Calculated properties

Q: What does r²SCAN+rVV10 give for rhombohedral Al2O3(0001) grown on hexagonal MoTe2(0001)?
A: The ideal work of separation is 0.468 J/m^2, the minimum interfacial distance is 2.94 Å and the interfacial dipole is 0.278 eV.

Q: What does HSE12+SOC give for LaPd4Zn2 (space group I4/mmm)?
A: The calculated energy gap is 0.00 eV.

Task: estimate the r²SCAN result for a self-trapped hole (STH) in trigonal CsMo2O8Sc (space group P-3m1).
Answer: polaron self-trapping energy 0.67 eV, trap level above the valence band edge 1.71 eV and structural distortion energy ΔE_dist 1.04 eV

Q: What does r²SCAN+rVV10 give for monoclinic Pb5S6Sr (space group C2/m)?
A: The energy above the convex hull is 6 meV/atom, the E_coh per atom is 3.96 eV/atom, the density is 6.89 g/cc and the formation energy with SOC is -0.869 eV/atom.

Q: What does rigid-ion Morse (force field) give for CaGeO3 (space group I4/mcm)?
A: The average volume per atom is 10.5 Å³/atom.
Experiment gives CaGeO3 (Pnma) a volume of 10.32 Å³/atom (diffraction).

Task: estimate the r²SCAN result for tetragonal Ba3O5P2Sc2V2 (space group I4/mmm).
Answer: E_form -2.58 eV/atom

Task: estimate the r²SCAN result for cubic O6PtRa2Sc (space group Fm-3m).
Answer: number of electrons in occupied 5d states per Pt atom 7.4, occupied Pt 5d band center relative to the Fermi level -4.48 eV, number of electrons in occupied 3d states per Sc atom 1.3, occupied Sc 3d band center relative to the Fermi level -3.14 eV, number of electrons in occupied 2p states per O atom 5.1 and occupied O 2p band center relative to the Fermi level -2.54 eV

Task: estimate the GGA-PBEsol result for RbMg4P2As (space group P4/mmm).
Answer: ε_s 15.5

Q: What does r²SCAN give for cubic Ir3La4 (space group I-43d)?
A: The La 5d projected DOS at the Fermi level (states/eV per La atom) is 0.64, the La 4f projected DOS at the Fermi level (states/eV per La atom) is 0.067 and the Ir 5d projected DOS at the Fermi level (states/eV per Ir atom) is 0.23.

Q: What does r²SCAN + spin-orbit coupling give for electron carriers in triclinic C10H16Ag2I4N4 (space group P-1)?
A: The S at carrier concentration 1e+18 cm⁻³ and T = 600 K is -678 μV/K, the S at carrier concentration 1e+19 cm⁻³ and T = 600 K is -479 μV/K, the S at carrier concentration 1e+20 cm⁻³ and T = 600 K is -283 μV/K and the S at carrier concentration 1e+21 cm⁻³ and T = 600 K is -92 μV/K.

Task: estimate the r²SCAN+rVV10 result for amorphous Se0.6Te0.3P0.1 (remark: a learned potential made the glass; this method failed its lab check; its conductivities tend to be low).
Answer: vibrational thermal conductivity at 100 K in the Allen–Feldman model 0.124 W/m-K, vibrational thermal conductivity at 150 K in the Allen–Feldman model 0.129 W/m-K, vibrational thermal conductivity at 200 K in the Allen–Feldman model 0.131 W/m-K, vibrational thermal conductivity at 250 K in the Allen–Feldman model 0.132 W/m-K, vibrational thermal conductivity at 400 K in the Allen–Feldman model 0.133 W/m-K and vibrational thermal conductivity at 500 K in the Allen–Feldman model 0.133 W/m-K

Task: estimate the PBE0 result for the C_O–C_O pair in alpha-quartz O2Si (space group P3221).
Answer: (0/-1) charge transition level above the VBM 6.31 eV